Calculated properties

Compound, Space group, System, Method, Result, measured
V2O5, P21/c, -, r2SCAN+rVV10, cell volume per atom 14 Å^3/atom, V2O5 (Pmmn): volume 12.65 Å³/atom (diffraction)
C4H12Br4PtS2, "P21/c, monoclinic", -, r2SCAN+rVV10, electric field gradient Vzz at S -17.1 ×10²¹ V/m²; EFG asymmetry (S) 0.36; magnitude of CQ(S) 28.7 MHz; highest-frequency S NQR line 14.7 MHz, -
ZnInGaSe4, I-4, holes, HSE06+SOC, maximum PF/τ at 300 K with a Seebeck coefficient of at least 100 μV/K in magnitude 8.1 ×10¹⁰ W/(m K² s); maximum PF/τ at 600 K with a Seebeck coefficient of at least 100 μV/K in magnitude 28 ×10¹⁰ W/(m K² s), -
CaH6LuNa, "P-6, hexagonal", +1.6% biaxial (11-20) strain at constant perpendicular cell length, BEEF-vdW, average electron effective mass 1.10 m_e, -